First-principles data

In the lab, CdCO3 (R-3c) shows a volume of 11.39 Å³/atom (diffraction). DFT-LDA predicts that otavite (CdCO3) (space group No. 167) has a volume per atom of 11.0 Å^3/atom.
PBEsol+DMFT at 600 K, paramagnetic gives NiCoO3 (space group No. 166) (double counting: following, kelvin: 600) an energy gap from paramagnetic DMFT of 0.3 eV, a maximum single-axis long-lived local moment of the paramagnetic phase from DMFT of 1.9 μ_B and a largest DMFT instantaneous local moment m_inst along the spin quantisation axis of 1.90 μ_B.
DFT (PBEsol) gives MgCdZnTe3 (space group No. 156) (+1% biaxial strain in (0001), no Poisson relaxation) a directional harmonic mean hole mass ⟨1/mh*⟩⁻¹ of 0.206 m0.
r2SCAN meta-GGA predicts that Al2W2O9 (space group I4/m) has a volume per atom of 20.4 Å^3/atom.
G₀W₀@r2SCAN predicts that ScHBrCl (space group No. 186) has an offset of the lowest direct bandgap above the fundamental bandgap in one-shot GW before excitonic corrections of 0.09 eV.
DFT (PBEsol) gives wurtzite SiGe (space group P63mc) a bulk modulus of 81 GPa.
r2SCAN meta-GGA gives Ba2Ir2Pt2B (space group No. 44) a bulk modulus of 118 GPa.
In the lab, AgBiP2S6 (P-1) shows a volume of 21.67 Å³/atom (293 K, diffraction). HSE06 hybrid DFT predicts that AgBiP2S6 (space group No. 149) has a volume per atom of 27.2 Å^3/atom.
r2SCAN meta-GGA predicts that Sb6O13 (space group No. 8) (spin-paired calculation) has a volume per atom of 14.8 Å^3/atom.
DFT (PBEsol) predicts that NbWGe4 (space group No. 123) (constrained to the VWGe4 lattice) has a basal-plane resistivity due to electron-phonon scattering at 300 K of 11.91 uOhm cm, a 300 K lattice-scattering resistivity along c of 33.30 uOhm cm, an electron-phonon coupling strength λ of 0.193 and a mean free path le of conduction electrons at 300 K of 13.19 nm.
DFT (PBE) gives CsAuI2Cl (space group No. 139) a calculated energy gap of 0.72 eV.
optB88-vdW predicts that ordered Sr1.5Ca0.5ZnN2 (space group No. 38) (remark: doubtful) has a directional harmonic mean hole mass ⟨1/mh*⟩⁻¹ of 0.796 m0.
r2SCAN meta-GGA gives Zr2OsCu (space group No. 225) a crystallographic density Dx of 10.36 g/cm³, a cohesive energy of 6.23 eV per atom and a total density of states (TDOS) at EF of 0.58 per eV per atom.
r2SCANh predicts that CsTaB2O6 (space group No. 8) has a calculated smallest direct gap of 5.16 eV and a crystallographic density Dx of 4.92 g/cm³.
r2SCAN meta-GGA gives β-V2O5 (space group No. 11) a net magnetization of 0.00 Bohr magnetons per atom.
As measured, PdTe2 (P-3m1) has a bulk modulus of 62.9 GPa (trigonal layered CdI2-type, powder, 300 K, high-pressure XRD). DFT (PBEsol) gives PdTe2 (space group No. 164) a bulk modulus of 69 GPa.
r2SCAN meta-GGA gives CaAl2Te4 (space group No. 82) an E_form of -0.90 eV per atom.
r2SCAN+D4 predicts that SiC (space group No. 156) (+1.5% isotropic strain within the (0001) plane) has a total energy per atom referenced to zero strain of 8.220 meV atom⁻¹ and a mean in-plane stress (negative in compression) of 8.295 GPa.
r2SCAN meta-GGA predicts that TaNb (space group P4/nmm) has a bulk modulus of 189 GPa.
DFT (PBE) gives TiMoC (space group No. 109) a DOS within ~0.2 eV of EF of 0.677 states/eV per atom.
DFT (PBEsol) predicts that the (100) surface of W3Ge2Si4 (space group C2/m) (16.0 Å film) has an E_vac − EF of 4.53 eV.
r2SCAN meta-GGA predicts that IrBC4N4 (space group No. 12) (spin-paired calculation) has a volume per atom of 14.0 Å^3/atom.
HSE06 hybrid DFT gives NbSe2I2 (space group P-1) a calculated smallest direct gap of 1.84 eV.
DFT (PBE) gives BaMnS3 (space group No. 194) a volume per atom of 22.2 Å^3/atom.